Experimental results

In the laboratory, As (R-3m, for ⁷⁵As, at 298 K, by nuclear quadrupole resonance, on a polycrystal, for As) shows a quadrupole coupling of 45.444 MHz.
According to lab measurements, CrB2 (P6/mmm, for ¹¹B, at room temperature, by nuclear magnetic resonance, on a powder, for B) has a quadrupole coupling of 0.57 MHz.
In the laboratory, KAsF6 (R-3, for ⁷⁵As, at 293 K, by nuclear magnetic resonance, on a powder, for As) shows a quadrupole coupling of 2.87 MHz.
According to lab measurements, BaTiO3 (P4mm, for ¹³⁷Ba, at room temperature, for Ba) has a quadrupole coupling of 2.8 MHz.